Computed values

formula & space group & case & theory & remark & highest optical phonon frequency at Γ [cm⁻¹] & measured \\
\hline
monoclinic YMnTe3 & P2_1/m & - & r2SCAN+rVV10 & without LO-TO splitting & 201 & - \\
hexagonal Sr3CoN3 & P6_3/m & - & r2SCAN+U & without LO-TO splitting & 605 & - \\
tetragonal BaSrMg2F8 & I-4 & - & r²SCAN & without LO-TO splitting & 529 & - \\
Ca6TiO8 & Fm-3m & - & r²SCAN & without LO-TO splitting & 587 & - \\
monoclinic Fr2CsK3Cl6 & C2/m & - & PET-MAD-S 1.6+D3(BJ) (machine-learned potential) & without LO-TO splitting & 141 & - \\
rhombohedral In7GaN5Sb3 & R3m & - & PET-MAD-S 1.6 (machine-learned potential) & without LO-TO splitting & 664 & - \\
orthorhombic Rh2CuNi3 & Cmmm & - & GGA-PBEsol & without LO-TO splitting & 294 & - \\
wurtzite SiGe & P6_3mc & at 1 GPa & AM05 & without LO-TO splitting & 415 & Si0.5Ge0.5 (diamond-type random alloy, Fd-3m): highest zone-centre phonon 490 cm⁻¹ (film, 300 K, Raman scattering) \\
rhombohedral Bi3ScS6 & R-3 & - & r2SCAN+rVV10 & without LO-TO splitting & 333 & - \\
ScAu & Pm-3m & - & r²SCAN & has imaginary modes; without LO-TO splitting & 143 & - \\
rhombohedral LiYSSe & R3m & - & r²SCAN & without LO-TO splitting & 296 & - \\
AgCr4NiS8 & F-43m & - & PET-OMat-S (machine-learned potential) & without LO-TO splitting & 396 & - \\
half-Heusler TiCoSb & - & -3% [110] uniaxial strain & GGA-PBEsol & without LO-TO splitting & 279 & unstrained TiCoSb (half-Heusler, F-43m): highest zone-centre phonon 264 cm⁻¹ (300 K, Raman spectroscopy) \\
Sc3ZnS & Pm-3m & - & DFT-LDA & without LO-TO splitting & 558 & - \\
SbPTeSe2 & Cm & - & rVV10 & without LO-TO splitting & 307 & - \\
hexagonal Cr3AlC2 & P6_3/mmc & - & r²SCAN & without LO-TO splitting & 660 & - \\